Simulation summary

Compound	Symmetry	Functional	Theoretical minimum direct band gap [eV]	experiment
scheelite lutetium vanadate	-	LDA	2.588	LuVO4 (I41/amd): band gap = 3.76 eV (optical absorption)
monoclinic SnPb$_{3}$S$_{4}$	P2$_{1}$/m	SCAN+rVV10	0.950	-
Cd3Zn2SeTe4	I-4m2	PBEsol+U	0.648	-
MgAuO2	C2/m	AM05	1.153	-